According to r²SCAN, scandium gold sulfide (Sc₄AuS₂) (space group Cmcm, orthorhombic) has an EFG tensor eigenvalue V_zz for S of 0.41 ×10²¹ V/m², an asymmetry parameter of the electric field gradient at S of 0.44, an abs(C_Q) for S of 0.685 MHz and a highest S NQR frequency of 0.354 MHz.
According to r²SCAN, V4MoS8 (space group P63/mmc) has an EFG tensor eigenvalue V_zz for Mo of 0.73 ×10²¹ V/m², an asymmetry parameter of the electric field gradient at Mo of 0.76, an abs(C_Q) for Mo of 0.388 MHz and a highest Mo NQR frequency of 0.107 MHz.
According to r2SCAN+rVV10, LiPbLaCl6 (space group P-31c) has an EFG tensor eigenvalue V_zz for La of 4.47 ×10²¹ V/m², an asymmetry parameter of the electric field gradient at La of 0.00, an abs(C_Q) for La of 22.3 MHz, a highest La NQR frequency of 4.78 MHz, an EFG tensor eigenvalue V_zz for Cl of 5.60 ×10²¹ V/m² and an asymmetry parameter of the electric field gradient at Cl of 0.69.
According to r²SCAN, Sc4CuAl (space group Cm) has an EFG tensor eigenvalue V_zz for Cu of 5.07 ×10²¹ V/m², an asymmetry parameter of the electric field gradient at Cu of 0.27, an abs(C_Q) for Cu of 27.0 MHz, a highest Cu NQR frequency of 13.6 MHz, an EFG tensor eigenvalue V_zz for Al of 2.68 ×10²¹ V/m² and an asymmetry parameter of the electric field gradient at Al of 0.71.
According to r2SCAN+U, B₂O₆RbU (space group R3̄, rhombohedral) has an EFG tensor eigenvalue V_zz for Rb of 0.57 ×10²¹ V/m², an asymmetry parameter of the electric field gradient at Rb of 0.00, an abs(C_Q) for Rb of 1.85 MHz, a highest Rb NQR frequency of 0.923 MHz, an EFG tensor eigenvalue V_zz for B of 2.63 ×10²¹ V/m² and an asymmetry parameter of the electric field gradient at B of 0.00.
According to r²SCAN, SrMgPd2Ga4 (space group R-3m) has an EFG tensor eigenvalue V_zz for Sr of 0.92 ×10²¹ V/m², an asymmetry parameter of the electric field gradient at Sr of 0.00, an abs(C_Q) for Sr of 6.77 MHz, a highest Sr NQR frequency of 1.13 MHz, an EFG tensor eigenvalue V_zz for Mg of -0.39 ×10²¹ V/m² and an asymmetry parameter of the electric field gradient at Mg of 0.00.
At the r2SCAN+rVV10 level, C₁₄H₁₈N₂OS (space group P1̄, triclinic) shows an EFG tensor eigenvalue V_zz for O of -15.1 ×10²¹ V/m², an asymmetry parameter of the electric field gradient at O of 0.09, an abs(C_Q) for O of 9.32 MHz, a highest O NQR frequency of 2.79 MHz, an EFG tensor eigenvalue V_zz for S of 20.4 ×10²¹ V/m² and an asymmetry parameter of the electric field gradient at S of 0.76.
According to r²SCAN, the La-Ir-Al compound La₂Ir₃Al₉ (space group Cmcm, orthorhombic) has an EFG tensor eigenvalue V_zz for La of -1.97 ×10²¹ V/m², an asymmetry parameter of the electric field gradient at La of 0.66, an abs(C_Q) for La of 9.79 MHz and a highest La NQR frequency of 2.00 MHz.
According to r2SCAN+rVV10, La2PI2 (space group P-3m1) has an EFG tensor eigenvalue V_zz for I of 2.88 ×10²¹ V/m², an asymmetry parameter of the electric field gradient at I of 0.00, an abs(C_Q) for I of 47.9 MHz and a highest I NQR frequency of 14.4 MHz.
At the r2SCAN+rVV10 level, rubidium gold telluride (RbAuTe₄) (space group C2/c, monoclinic) shows an EFG tensor eigenvalue V_zz for Rb of 4.01 ×10²¹ V/m², an asymmetry parameter of the electric field gradient at Rb of 0.30, an abs(C_Q) for Rb of 13.0 MHz and a highest Rb NQR frequency of 6.58 MHz.
At the r²SCAN level, the Ta-V-Mn compound Ta₂V₃Mn (space group P6₃/mmc, hexagonal) shows an EFG tensor eigenvalue V_zz for Ta of -3.75 ×10²¹ V/m², an asymmetry parameter of the electric field gradient at Ta of 0.00, an abs(C_Q) for Ta of 288 MHz, a highest Ta NQR frequency of 61.7 MHz, an EFG tensor eigenvalue V_zz for V of -0.56 ×10²¹ V/m² and an asymmetry parameter of the electric field gradient at V of 0.19.
At the r²SCAN level, the Sc-Co-Ga compound Sc₅Co₅Ga (space group Cmcm, orthorhombic) shows an EFG tensor eigenvalue V_zz for Ga of 11.5 ×10²¹ V/m², an asymmetry parameter of the electric field gradient at Ga of 0.77, an abs(C_Q) for Ga of 47.5 MHz and a highest Ga NQR frequency of 26.0 MHz.
According to r²SCAN, Ca3Zn9In2 (space group Immm) has an EFG tensor eigenvalue V_zz for In of -5.81 ×10²¹ V/m², an asymmetry parameter of the electric field gradient at In of 0.54, an abs(C_Q) for In of 109 MHz and a highest In NQR frequency of 17.7 MHz.
According to r²SCAN, ScRhSb2 (space group P-3m1) has an EFG tensor eigenvalue V_zz for Sb of 6.97 ×10²¹ V/m², an asymmetry parameter of the electric field gradient at Sb of 0.00, an abs(C_Q) for Sb of 91.5 MHz and a highest Sb NQR frequency of 27.5 MHz.
According to r²SCAN, Sc3Cu4Zn2 (space group C2/m) has an EFG tensor eigenvalue V_zz for Zn of 7.81 ×10²¹ V/m², an asymmetry parameter of the electric field gradient at Zn of 0.23, an abs(C_Q) for Zn of 23.0 MHz and a highest Zn NQR frequency of 6.84 MHz.
According to r2SCAN+U, yttrium copper fluoride (YCuF₅) (space group C2/c, monoclinic) has an EFG tensor eigenvalue V_zz for Y of 1.89 ×10²¹ V/m², an asymmetry parameter of the electric field gradient at Y of 0.81, an EFG tensor eigenvalue V_zz for Cu of -21.8 ×10²¹ V/m², an asymmetry parameter of the electric field gradient at Cu of 0.79, an abs(C_Q) for Cu of 116 MHz and a highest Cu NQR frequency of 63.7 MHz.
According to r2SCAN+rVV10, Ba₂F₂Po (space group I4/mmm, tetragonal) has an EFG tensor eigenvalue V_zz for F of 0.107 ×10²¹ V/m² and an asymmetry parameter of the electric field gradient at F of 0.00.
At the r²SCAN level, silver tin fluoride (Ag₂SnF₈) (space group C2/m, monoclinic) shows an EFG tensor eigenvalue V_zz for Ag of 19.6 ×10²¹ V/m², an asymmetry parameter of the electric field gradient at Ag of 0.33, an EFG tensor eigenvalue V_zz for Sn of 4.34 ×10²¹ V/m² and an asymmetry parameter of the electric field gradient at Sn of 0.02.
At the r2SCAN+rVV10 level, Rb₄SeTe (space group P4/mmm, tetragonal) shows an EFG tensor eigenvalue V_zz for Se of -1.12 ×10²¹ V/m² and an asymmetry parameter of the electric field gradient at Se of 0.00.
At the r2SCAN+rVV10 level, thallium zirconium tin selenide (Tl₂Zr₂SnSe₆) (space group C2/m, monoclinic) shows an EFG tensor eigenvalue V_zz for Tl of -6.11 ×10²¹ V/m², an asymmetry parameter of the electric field gradient at Tl of 0.09, an EFG tensor eigenvalue V_zz for Zr of -0.88 ×10²¹ V/m², an asymmetry parameter of the electric field gradient at Zr of 0.94, an abs(C_Q) for Zr of 3.73 MHz and a highest Zr NQR frequency of 0.997 MHz.
At the r2SCAN+rVV10 level, BrF₆HgP (space group P1, triclinic) shows an EFG tensor eigenvalue V_zz for P of -0.83 ×10²¹ V/m², an asymmetry parameter of the electric field gradient at P of 0.22, an EFG tensor eigenvalue V_zz for Br of 50.0 ×10²¹ V/m², an asymmetry parameter of the electric field gradient at Br of 0.87, an abs(C_Q) for Br of 374 MHz and a highest Br NQR frequency of 209 MHz.
According to r2SCAN+rVV10, lead indium iodide (PbInI₃) (space group R3̄, rhombohedral) has an EFG tensor eigenvalue V_zz for I of -21.6 ×10²¹ V/m², an asymmetry parameter of the electric field gradient at I of 0.36, an abs(C_Q) for I of 359 MHz and a highest I NQR frequency of 105 MHz.
According to r²SCAN, the Ca-Ag-Au-Zn compound Ca₄Ag₂AuZn (space group R3̄m, rhombohedral) has an EFG tensor eigenvalue V_zz for Ag of 0.40 ×10²¹ V/m², an asymmetry parameter of the electric field gradient at Ag of 0.00, an EFG tensor eigenvalue V_zz for Zn of -0.18 ×10²¹ V/m², an asymmetry parameter of the electric field gradient at Zn of 0.00, an abs(C_Q) for Zn of 0.535 MHz and a highest Zn NQR frequency of 0.160 MHz.
At the r²SCAN level, the La-Cu-Zn compound La₃CuZn₂ (space group Cmmm, orthorhombic) shows an EFG tensor eigenvalue V_zz for Cu of -1.64 ×10²¹ V/m², an asymmetry parameter of the electric field gradient at Cu of 0.58, an abs(C_Q) for Cu of 8.74 MHz, a highest Cu NQR frequency of 4.61 MHz, an EFG tensor eigenvalue V_zz for Zn of 0.27 ×10²¹ V/m² and an asymmetry parameter of the electric field gradient at Zn of 0.80.
According to r²SCAN, EuLi₂O₄Si (space group P3₁21, trigonal) has an EFG tensor eigenvalue V_zz for Li of -0.14 ×10²¹ V/m², an asymmetry parameter of the electric field gradient at Li of 0.50, an abs(C_Q) for Li of 0.136 MHz, a highest Li NQR frequency of 0.071 MHz, an EFG tensor eigenvalue V_zz for Eu of -13.0 ×10²¹ V/m² and an asymmetry parameter of the electric field gradient at Eu of 0.93.
According to r²SCAN, GdOSi (space group R3̄m, rhombohedral) has an EFG tensor eigenvalue V_zz for O of -0.55 ×10²¹ V/m², an asymmetry parameter of the electric field gradient at O of 0.04, an abs(C_Q) for O of 0.338 MHz and a highest O NQR frequency of 0.101 MHz.
According to r2SCAN+U+rVV10, thallium scandium vanadium chloride (TlScVCl₆) (space group P3̄1c, trigonal) has an EFG tensor eigenvalue V_zz for Tl of -6.33 ×10²¹ V/m², an asymmetry parameter of the electric field gradient at Tl of 0.00, an EFG tensor eigenvalue V_zz for Sc of 0.029 ×10²¹ V/m², an asymmetry parameter of the electric field gradient at Sc of 0.00, an abs(C_Q) for Sc of 0.153 MHz and a highest Sc NQR frequency of 0.033 MHz.
According to r2SCAN+U, LFP (space group Pnma, orthorhombic) has an EFG tensor eigenvalue V_zz for Li of 0.131 ×10²¹ V/m², an asymmetry parameter of the electric field gradient at Li of 0.85, an abs(C_Q) for Li of 0.127 MHz, a highest Li NQR frequency of 0.071 MHz, an EFG tensor eigenvalue V_zz for Fe of 19.7 ×10²¹ V/m² and an asymmetry parameter of the electric field gradient at Fe of 0.19. Measurements on it find a field gradient asymmetry of 0.77 (for Fe, at 4.2 K, by Mössbauer spectroscopy, on a powder).
According to r²SCAN, Ti2MnFeIr2Al2 (space group P-4m2) has an EFG tensor eigenvalue V_zz for Fe of 0.67 ×10²¹ V/m², an asymmetry parameter of the electric field gradient at Fe of 0.00, an EFG tensor eigenvalue V_zz for Al of 0.27 ×10²¹ V/m² and an asymmetry parameter of the electric field gradient at Al of 0.33.
At the r²SCAN level, the Hf-Ru-Rh compound Hf₄Ru₃Rh (space group Pmmm, orthorhombic) shows an EFG tensor eigenvalue V_zz for Rh of 0.98 ×10²¹ V/m² and an asymmetry parameter of the electric field gradient at Rh of 0.56.
According to r²SCAN, CaYRh4 (space group F-43m) has an EFG tensor eigenvalue V_zz for Ca of 0.00 ×10²¹ V/m², an EFG tensor eigenvalue V_zz for Y of 0.00 ×10²¹ V/m², an EFG tensor eigenvalue V_zz for Rh of -3.24 ×10²¹ V/m² and an asymmetry parameter of the electric field gradient at Rh of 0.00.
According to r²SCAN, Ni6Sb (space group R-3m) has an EFG tensor eigenvalue V_zz for Sb of 3.10 ×10²¹ V/m², an asymmetry parameter of the electric field gradient at Sb of 0.00, an abs(C_Q) for Sb of 40.7 MHz and a highest Sb NQR frequency of 12.2 MHz.